## Mn2W7 (space group P-3m1)
r²SCAN results
density of states within about 0.2 eV of the Fermi energy: 0.782 states/eV per atom
DOS spin polarization near EF: 50.56 %
max. atomic spin moment ms: 2.916 μB

## HfB2O5 (space group P21/c)
BEEF-vdW results
cell parameter a: 4.425 angstrom
cell parameter along the b axis: 6.967 angstrom
c lattice constant: 9.048 angstrom
lattice angle β: 90.67 degrees
expt.: a = 4.385, b = 6.906, c = 8.976 Å (X-ray diffraction, on the paper's own axes)

## Cu2CdSi0.25Ge0.75S4 (space group Pmn2_1), random substitutional alloy
r²SCAN results
mixing energy: 0.6 meV/atom
regular-solution interaction parameter: 0.025 eV per shared site
ρ: 4.54 g/cm^3
relative volume deviation from Vegard's law: 0.0 %

## CdRuTeO6 (space group P-31c)
r²SCAN results
energy above the ground-state hull: 14 meV/atom
cohesion energy: 4.14 eV/atom
ρ: 6.45 g/cm^3
formation energy per atom including spin-orbit coupling: -1.168 eV/atom

## C2H12GaN2O11P3 (space group Cc)
r2SCAN+rVV10 results
conduction-band effective mass: 0.83 m_e

## WMoVC3 (space group P-6)
HSE06 results
theoretical electronic band gap: 0.0 eV

## FeRh2 (space group P-3m1)
r²SCAN results
Fe 3d PDOS per atom integrated over occupied states: 6.5
EF-referenced center of mass of the occupied Fe 3d partial DOS: -3.31 eV
Rh 4d PDOS per atom integrated over occupied states: 8.3
EF-referenced center of mass of the occupied Rh 4d partial DOS: -2.82 eV

## CaIr2In9 (space group P6/mmm), Ir-193 Mossbauer data
r²SCAN results
Ir isomer shift relative to Ir metal: -0.51 mm/s